Calculations on CsCuHgCl4 (space group P2_1/m) with r²SCAN+rVV10 yield a nearest neighbours (Cu–Cl) of 2.24 Å, a nearest neighbours (Hg–Cl) of 2.42 Å and a nearest neighbours (Cs–Cl) of 3.33 Å.
With r²SCAN+rVV10, we obtain for Ag2ZnSiTe4 (space group I-4) a volume of 29.3 Å³/atom.
Calculations on Na2ScAsS4 (space group P2/m) with r²SCAN+D3(BJ)-ATM yield a lowest optical phonon at the zone centre (negative if imaginary) of -89.06 cm⁻¹, a mean electronic relative permittivity of 7.511 and a long-wavelength refractive index (mean over directions) of 2.741.
Calculations on Sc4PdPt2Zn (space group R-3m) with r2SCAN meta-GGA yield a permittivity at 633 nm (ε1) of -3.6 and a permittivity at 633 nm (ε2) of 5.9.
With r2SCAN meta-GGA, we obtain for Sr3Au8In3 (space group C2/m) a plasma frequency of 3.98 eV, a rms Fermi velocity of 5.87 ×10⁵ m/s, a resistivity times mean free path of 20.0 ×10⁻¹⁶ Ω m², a lowest plasma frequency of 3.27 eV, a highest plasma frequency of 4.95 eV and a resistivity times mean free path along best axis of 12.8 ×10⁻¹⁶ Ω m².
With HSE06+D3(BJ), we obtain for VPt2S6 (space group C2/m) a calculated band gap of 0.00 eV.
With r2SCAN meta-GGA, we obtain for La2Ru (space group Pnma) a net magnetic moment of 0.00 μB/atom.
With HSE06 hybrid DFT, we obtain for GaAl4P3As2 (space group R3m) a calculated band gap of 1.73 eV.
Calculations on La4N2Te2S (space group C2/m) (300 K) with r²SCAN+rVV10 yield a cubic forces at classical thermal displacements percent of harmonic of 15, a four phonon percent of heat carrying phonons scattering of 7 and a tunnelling percent of conductivity of 3.
With r²SCAN+rVV10 with HSE06 band edges, we obtain for monolayer PtS2 stacked on monolayer Mo0.75W0.25Se2 (remark: this method failed a lab check: barrier for holes) a hole barrier from the lower sheet into the upper of 1.282 eV.
Calculations on Nb3Zr on amorphous HfSiO4 with r2SCAN meta-GGA (remark: a learned potential made the glass) yield a work function of the parted electrode of 3.494 eV and a unrelaxed work of separation of 2.399 J/m².
Calculations on SnBiP2 (space group R-3m) with r2SCAN meta-GGA yield a permittivity at 633 nm (ε1) of -27 and a permittivity at 633 nm (ε2) of 51.
Calculations on ordered In2Se2.5S0.5 (space group C2/m) with r²SCAN+rVV10 yield an elastic constant (C46) of 0.6 GPa.
Calculations on p-type transport in TeSe2 (space group P-3m1) with HSE06+SOC yield a Seebeck coefficient at 300 K (doping 1e+18 per cm³) of 471 μV/K, a Seebeck coefficient at 300 K (doping 1e+19 per cm³) of 348 μV/K, a Seebeck coefficient at 300 K (doping 1e+20 per cm³) of 176 μV/K and a Seebeck coefficient at 300 K (doping 1e+21 per cm³) of 65 μV/K.
With r2SCAN meta-GGA, we obtain for Zn2TeS (space group Cm) a refractive indices for light polarised (at θ = 6° from z and φ = 0° from x) of 2.590, a refractive indices for light polarised (along b) of 2.605 and a refractive indices for light polarised (at θ = 84° from z and φ = 180° from x) of 2.609.
With r2SCAN meta-GGA, we obtain for Pu2Ti2O5Se2 (space group I4/mmm) a states at the Fermi level per eV per atom of its element (Pu 6d) of 0.029, a states at the Fermi level per eV per atom of its element (Pu 5f) of 0.21, a states at the Fermi level per eV per atom of its element (Ti 3d) of 0.10, a states at the Fermi level per eV per atom of its element (O 2p) of 0.003 and a states at the Fermi level per eV per atom of its element (Se 4p) of 0.030.
With r2SCAN meta-GGA, we obtain for BaAu4Si2 (space group Cmmm) a bulk modulus of 77 GPa.
With mBEEF, we obtain for ordered Zn0.5Cd0.5S (space group P-4m2) a volume of 22.5 Å³/atom.
With r²SCAN+U, we obtain for ScHfWO6 (space group P4_2nm) a mean electron effective mass of 2.90 m_e.
Calculations on monolayer HfNCl stacked on monolayer CdI2 with HSE06 with r²SCAN's spin-orbit shift yield a calculated lower sheet's gap of 3.12 eV and a calculated upper sheet's gap of 3.37 eV.
Calculations on La5NiAg4 (space group P4/mmm) with r2SCAN meta-GGA yield a nearest neighbours (La–Ni) of 3.10 Å and a nearest neighbours (La–Ag) of 3.28 Å.
Calculations on conduction electrons in BiAlTeO6 (space group P312) with HSE06+SOC yield a highest power factor over relaxation time (with a coefficient of at least 100 microvolt per K, 300 K) of 4.5 ×10¹⁰ W/(m K² s).
With r²SCAN+U, we obtain for AuCrF3 (space group P1) (remark: the magnetic order is undecided) a largest atomic moment of 2.49 μB, a magnetisation of 0.00 T, a size of the spin polarisation at Fermi level of 2 % and a lead of parallel spins over the best other order of -5 meV per magnetic atom.
Calculations on BaN4 (space group P-1) with r2SCAN meta-GGA yield a plasma frequency of 2.62 eV, a rms Fermi velocity of 3.08 ×10⁵ m/s, a resistivity times mean free path of 24.0 ×10⁻¹⁶ Ω m², a lowest plasma frequency of 1.72 eV, a highest plasma frequency of 3.43 eV and a resistivity times mean free path along best axis of 15.2 ×10⁻¹⁶ Ω m².
Calculations on SrSb4 (space group P2_1/c) with r2SCAN meta-GGA yield a lowest optical phonon at the zone centre (negative if imaginary) of 25.68 cm⁻¹.
With r2SCAN meta-GGA, we obtain for CaNiSn3 (space group Cmmm) (remark: metallic, and in good metals electrons carry most of the heat) a bulk over shear modulus of 1.91, a longitudinal sound speed of 4.23 km/s, a transverse sound speed of 2.35 km/s, a mean sound speed of 2.62 km/s, a Debye temperature of 270 K and a minimum lattice thermal conductivity of 0.60 W/(m K).
With r2SCAN meta-GGA, we obtain for Sn2IF3 (space group C222_1) a largest longitudinal e of 0.03 C/m², a largest longitudinal d of 1.3 pC/N, a largest shear d of 13.1 pC/N, a size of hydrostatic d of 0.0 pC/N, a largest longitudinal g of 5.8 mV m/N and a largest thickness coupling k2 of 0.0 %.
Calculations on CuBeGaSe3 (space group Cm) with r²SCAN+rVV10 yield a density of 5.26 g/cm³, an energy above competing phases of 25 meV/atom and a cohesive energy of 3.86 eV/atom.
With HSE06 hybrid DFT, we obtain for CaTiSn(PO4)3 (space group R3c) a calculated least direct gap of 2.52 eV and a calculated band gap with spin-orbit coupling of 2.52 eV.
Calculations on Sr3VSb3 (space group P2_1/c) with r2SCAN meta-GGA yield a density of 4.62 g/cm³, an energy above competing phases of 106 meV/atom and a cohesive energy of 3.46 eV/atom.
Calculations on Sr5PtIn2 (space group Pbam) with r2SCAN meta-GGA yield a net spin moment (with spin-orbit coupling) of 0.73 μB per formula unit.
As measured, unstrained AlAs (F-43m) has a static permittivity of 10.06 (300 K, derived from the measured refractive index). Calculations on zinc-blende AlAs (space group F-43m) (-1% biaxial strain in the (001) plane) with DFT (PBEsol) yield a static dielectric constant of 11.4.